The ionization energy is 13.60 eV for H, 24.59 eV for He, 5.39 eV for Li, 9.32 eV for Be, 8.30 eV for B and 11.26 eV for C.